Ba2 La1 O6 Ru1 [R3̄, no. 148], biaxial ε∥ = +0.75%, (0001) plane by DFT (r2SCAN) (remark: not the ground state) -> lowest zone-centre optic mode frequency (negative when imaginary) 57.53 cm-1
Ir2 Na2 Pt1 S6 [C2/m, no. 12] by hybrid DFT (HSE06) -> calculated min. direct gap 1.97 eV, calculated SOC-corrected band gap 1.85 eV, calculated direct band gap with SOC 1.93 eV
gallium magnesium indium tin oxide glass (Ga₀.₃₇Mg₀.₂₉In₀.₂₈Sn₀.₀₆O₁.₃₈₅) by r2SCAN+rVV10 (remark: a learned potential made the glass; this method failed its lab check; its conductivities tend to be low) -> κ at 300 K in the Allen-Feldman model 0.845 W m⁻¹ K⁻¹, heat diffusivity at 300 K 0.328 mm²/s
marcasite-type ruthenium diantimonide by DFT (r2SCAN) -> r²SCAN bandgap excluding SOC 0.15 eV; vs observed: band gap 0.3 eV (powder, 300 K, thermal activation of conductivity)
Bi1 F1 S2 Sr1 [P4/nmm, no. 129] by r2SCAN+rVV10 -> F 2p PDOS per atom integrated over occupied states 5.8, VBM-referenced center of mass of the occupied F 2p partial DOS -4.23 eV
In3SnBi [C2/m] by r2SCAN+rVV10 -> resistivity × MFP, worst axis 16.2 ×10⁻¹⁶ Ω m²
Pt3 Ru1 [Pm3̄m, no. 221] by WC (remark: doubtful: it includes the strain energy of another functional's geometry) -> enthalpy of mixing ΔH_mix with respect to pure Fm3̄m platinum and Fm3̄m ruthenium 34.07 meV/atom
Cu2 La1 Mg1 Zn2 [P3̄m1, no. 164], cell parameters taken from MgLaAu₂Zn₂ by DFT (PBEsol) (remark: without LO-TO splitting) -> maximum zone-center phonon frequency (no LO-TO splitting) 208 cm-1